Computed values

formula & space group & system & method & remark & result & experiment \\
\hline
antiperovskite HLi$_{3}$Se & - & - & r²SCAN & - & formation energy per atom -1.01 eV atom⁻¹ & - \\
cubic zirconia (110) on a zinc orthostannate (010) [spinel (110)] substrate, lattice match 3 & - & - & r2SCAN+rVV10 & - & work of separation 2.65 J m-2; shortest film–substrate distance 2.01 Å; dipole potential step across the interface -1.50 eV & - \\
CaIn$_{15}$Sn$_{4}$ & P4/mmm & - & r²SCAN & - & ρλ along the worst axis 15.9 ×10⁻¹⁶ Ω m² & - \\
Al$_{2}$NbPt & P4/mmm & - & optB88-vdW & - & frequency of the lowest Γ-point optical mode (negative values denote imaginary frequencies) 72.14 1/cm & - \\
c-boron phosphide & - & uniaxial strain ε = +1% along [110] & WC & - & cell volume per atom 11.6 Å³ per atom & unstrained BP (F-43m): volume 11.77 Å³/atom (diffraction) \\
As$_{3}$Sr$_{4}$ & I$\bar{4}$3d & - & r2SCAN+rVV10 & - & N(E$_{F}$) 0.89 per eV per atom & - \\
C12H16ClN5O2S & P-1 & - & r2SCAN+rVV10 shifted to the HSE06 gap & - & refractive index at 589 nm in a direction 32° from the b axis 1.57; principal refractive index at 589 nm (37° from a) 1.86; refractive index n for 589 nm light polarised at 16° to the c axis 2.11 & - \\
Cu$_{3}$Au (111)–monolayer tin disulfide interface & - & - & r2SCAN+rVV10 & the sheet didn't stay whole & energy per unit area to separate the interface into unrelaxed slabs 1.474 J m-2; height of the monolayer above the substrate surface 2.062 Å; contact work function 4.783 eV; shift of the vacuum level caused by the 2D overlayer 0.353 eV & - \\
zinc-blende HgSe & F-43m & - & optB88-vdW & - & compression modulus 45 GPa & bulk modulus 51.6 GPa (zinc blende, high-pressure elastic constant measurement) \\
Pd$_{5}$Sb & C2/m & - & r²SCAN & - & unscreened Drude plasma frequency ħω_p 4.85 eV; unscreened plasma energy (minimum over polarisation directions) 4.42 eV; −ε′/ε″ (633 nm) 0.48; percentage of solar radiation absorbed by an opaque slab 33 %; VLT (10 nm film) 24 %; hyperbolic bandwidth 0.00 eV & - \\
2H-MoSe2 & P63/mmc & Fe on Mo's site, in the growth that favours it most & r2SCAN+rVV10 with HSE06 band edges & - & formation energy (charge +2, Fermi level at VBM) 1.61 eV; formation energy (charge +1, Fermi level at VBM) 1.40 eV; formation energy (charge 0, Fermi level at VBM) 1.70 eV; formation energy (charge -1, Fermi level at VBM) 2.44 eV; formation energy (charge -2, Fermi level at VBM) 3.62 eV; formation energy (charge -3, Fermi level at VBM) 5.03 eV & - \\
Sc5Ir4Ag & P4/mmm & (100) surface, ending in Ir4Ag over 5 Sc and, on the other side, ending in 5 Sc over Ir4Ag & r²SCAN & - & averaged surface energy E$_{surf}$ 2.32 J m-2; tensile surface stress averaged over both faces and all in-plane directions 1.1 N/m & - \\
Cs2MgSn & Cmcm & - & r²SCAN & - & non-SOC r2SCAN band gap 0.54 eV & - \\
F$_{5}$In$_{2}$Mn & Pbcn & - & r2SCAN+U & - & ⟨V$_{Bader}$⟩(Mn) 10.3 Å^3; ⟨V$_{Bader}$⟩(In) 22.2 Å^3; ⟨V$_{Bader}$⟩(F) 16.3 Å^3 & - \\
CaMgZn2Cd & I-4m2 & - & HSE & - & cell volume per atom 22.6 Å³ per atom & - \\
Cu$_{3}$IrSc$_{4}$ & R$\bar{3}$m & - & r²SCAN & - & ρλ along the worst axis 11.8 ×10⁻¹⁶ Ω m² & - \\
O$_{10}$Sr$_{4}$Zr$_{3}$ & Pbca & - & r²SCAN & - & density ρ 5.27 g/cc; energy above the convex hull of competing phases 5 meV atom⁻¹; crystal binding energy relative to isolated atoms 6.60 eV atom⁻¹ & - \\
Ir$_{4}$O$_{19}$Sr$_{7}$ & P$\bar{1}$ & - & r²SCAN & - & linear strain along a (%) per 1% increase in volume 0.27; per cent change in b-axis length for a unit-cell volume change of 1 per cent 0.37; axial strain ε$_{c}$ (%) at a volume strain of 1% 0.31 & - \\
Al$_{3}$C$_{3}$U & P6$_{3}$/mmc & - & r²SCAN & - & compression modulus 170 GPa & - \\
O$_{4}$Pb$_{2}$Zr & I4/mmm & at the lattice parameters of Ba$_{2}$ZrO$_{4}$ & HSE & - & average distance from each atom to its closest neighbor 2.225 Å; average Pb-site bond length (9 nearest neighbors) 2.897 Å & - \\
Cl$_{2}$Cu$_{2}$O$_{6}$PbTe$_{2}$ & P2$_{1}$ & - & r2SCAN shifted to the HSE06 gap & - & n (E ∥ b, λ = 589 nm) 2.10; refractive index n for 589 nm light polarised at 14° to the c axis 2.11; principal refractive index at 589 nm (21° from a) 2.14 & - \\
Bi$_{2}$RuY$_{3}$Zr$_{3}$ & P$\bar{6}$2m & - & r2SCAN+rVV10 & - & rigidity modulus 44.2 GPa; Young's modulus E 112 GPa; lateral contraction ratio ν 0.27; density ρ 7.70 g/cc; bulk modulus (K) 79.6 GPa; universal elastic anisotropy (A$_{U}$) 0.39 & - \\
Cu$_{2}$C$_{5}$NH$_{4}$SBr & Pc & - & r²SCAN & - & linear pressure coefficient of E$_{g}$ 44.8 meV/GPa; calculated volumetric deformation potential of the energy gap -1.00 eV; calculated hydrostatic deformation potential of the lowest direct gap (dE/d ln V) 0.36 eV; bulk modulus (K) 22.3 GPa & - \\
Cu$_{6}$Sn$_{5}$ (001) on a Cu$_{3}$VS$_{4}$ (110) substrate & - & - & r2SCAN+rVV10 & - & shortest film–substrate distance 2.25 Å & - \\